Calculated properties

Crystal; Symmetry; measured; Method; Remark; Result
cubic Ga4 Mn1; No. 229; -; r²SCAN0; -; ΔH_f 0.07 eV per atom
orthorhombic Fe1 Mn2 P1; No. 47; -; r²SCAN; -; K_0 106 GPa
cubic neptunium monosulfide; No. 221; NpS (Fm-3m): ordered moment 0.9 μB (for Np); GGA-PBEsol; doubtful; largest atomic spin magnetic moment 4.188 μB
monoclinic dipotassium hexabromoplatinate; No. 12; -; r²SCAN+rVV10; -; "electron m* at 4° relative to the c axis 0.66 m_0; electron mass transverse to that direction 0.57 m_0"